Simulation summary

Q: What does r²SCAN+rVV10 give for CuSeCN (P6_3mc)?
A: The average volume per atom is 19.2 A^3/atom.

In experiments on CsAu (Pm-3m) at ambient pressure, the volume is 38.60 Å³/atom (293 K, diffraction).
Task: estimate the CHGNet 0.3.0 (machine-learned potential) result for CsAu (Pm-3m) (at 3 GPa).
Answer: average volume per atom 35.2 A^3/atom

Experimentally, PtGe (Pnma) has a volume of 16.14 Å³/atom (diffraction).
Q: What does GGA-PBE give for PtGe (P213)?
A: The average volume per atom is 16.8 A^3/atom.

Q: What does GGA-PBE give for NiAl4 (R-3m)?
A: The average volume per atom is 14.9 A^3/atom.